DFT results

VNi₂O₄ [Cmmm] | r2SCAN+U | magnetic moment per atom 0.00 μB per atom
PuCrNa₂S₄ [P2/m] | r²SCAN | magnetic moment per atom 0.00 μB per atom
VRu₂O₄F₂ [P2₁/c] | r2SCAN+U | magnetic moment per atom 0.00 μB per atom
NiFeAs [Pm] | r²SCAN | magnetic moment per atom 0.00 μB per atom
Tl2HgAuCl6 [C2/m] | r2SCAN+rVV10 | magnetic moment per atom 0.00 μB per atom
Rh₂CoLaB [P4/mmm] | r²SCAN | magnetic moment per atom 0.18 μB per atom
CuPS₃ [R3̄] | r2SCAN+rVV10 | magnetic moment per atom 0.19 μB per atom
Tl2VCl5Br [I4mm] | HSE06 | magnetic moment per atom 0.11 μB per atom
VMnCs₂S₄ [Fddd] | r2SCAN+rVV10 | magnetic moment per atom 0.50 μB per atom
double perovskite MoZnBa₂O₆ | r²SCAN | magnetic moment per atom 0.00 μB per atom
Ge₂SbO₆ [P4₂/mnm] | r²SCAN | magnetic moment per atom 0.00 μB per atom
Cr2(PO4)I [P21/c] | r2SCAN+U | magnetic moment per atom 0.00 μB per atom
W₂Mn₂LaSr₃O₁₂ [P2₁] | r2SCAN+U | magnetic moment per atom 0.00 μB per atom
Tl2OsCl4F2 [C2/m] | r2SCAN+rVV10 | magnetic moment per atom 0.00 μB per atom
BeCu₂GeSe₄ [I4̄2m] | HSE06 | magnetic moment per atom 0.00 μB per atom
Au₂EuCe [P2₁/m] | r²SCAN | magnetic moment per atom 2.12 μB per atom
Ge₃SiTe₅ [Pc] | r2SCAN+rVV10 | magnetic moment per atom 0.00 μB per atom
Sn₃Na₂O₇ [Pnma] | HSE06 | magnetic moment per atom 0.00 μB per atom
TcCl₄F [P1̄] | r2SCAN+rVV10 | magnetic moment per atom 0.00 μB per atom
Mn3Co4Al [Cmmm], Cmmm order with 42% unlike pairs | r²SCAN | magnetic moment per atom 1.51 μB per atom
VO₂At [Cmcm] | HSE06+D3(BJ) | magnetic moment per atom 0.16 μB per atom
AlBi₇GeSi₇O₂₈ [P1] | B3LYP | magnetic moment per atom 0.00 μB per atom
ZnTiVP₃O₁₂ [R3c] | r2SCAN+U (remark: the magnetic order is undecided) | magnetic moment per atom 0.11 μB per atom
ordered Cu₂Se₂.₅S₀.₅ [Pmmn] | r²SCAN | magnetic moment per atom 0.00 μB per atom
Fe₂Y₃Ge₃ [Cmcm] | r²SCAN | magnetic moment per atom 0.00 μB per atom
KMg4Mn6O15 [Im-3m] | r2SCAN+U | magnetic moment per atom 0.81 μB per atom
double perovskite Ba2MnMoO6 [Fm-3m] | r2SCAN+U | magnetic moment per atom 0.00 μB per atom
V₂PO₄F [I4₁/amd] | r2SCAN+U | magnetic moment per atom 0.00 μB per atom
LiMgPdSn-type GaCoFeCr | r²SCAN (remark: doubtful: the cells may be in different spin or electronic states, so their differences needn't come from the stated change) | magnetic moment per atom 1.90 μB per atom; vs expt.: saturation moment per atom = 0.5175 μB (cubic quaternary Heusler, LiMgPdSn type, 8 K, magnetisation isotherm)
In₂FeLa₆ [I4/mmm] | r²SCAN | magnetic moment per atom 0.00 μB per atom
La7Ag8GaO16 [Cm] | B3LYP | magnetic moment per atom 0.00 μB per atom
NbGa2 [Fddd] | r²SCAN | magnetic moment per atom 0.00 μB per atom